formula; symmetry; case; functional; atomic volume [Å^3/atom]; measured
CsCl-type SiRu; Pm-3m; -; DFT-PBEsol; 12.3; -
Cs-Rb-Ag-Au compound Cs3RbAgAu3; R-3m; -; r²SCAN+rVV10; 36.6; -
K2Zn(CO3)2; C2/m; -; DFT-r2SCAN; 12.0; -
Li2SnSiS4; Cm; -; r²SCAN+rVV10; 20.5; -
B3 BeS; -; -; DFT (LDA); 13.9; -
NbFeAs; P-62m; no spin; DFT-PBE; 14.1; -
strontium cadmium oxide (SrCdO2); P63mc; -; DFT-r2SCAN; 17.0; -
CsCl-type MgPd; Pm-3m; -; DFT-r2SCAN; 15.7; volume 15.19 Å³/atom (diffraction)
PuAsSe; P4/nmm; -; DFT-HSE06; 23.1; -
RhPdCd2H2; P4/mmm; -; DFT-r2SCAN; 12.5; -
NaFeO2; Pna21; -; PBE+U; 14.1; volume 13.60 Å³/atom (diffraction)
Rb2BrCl; R-3m; -; r²SCAN+rVV10; 37.5; -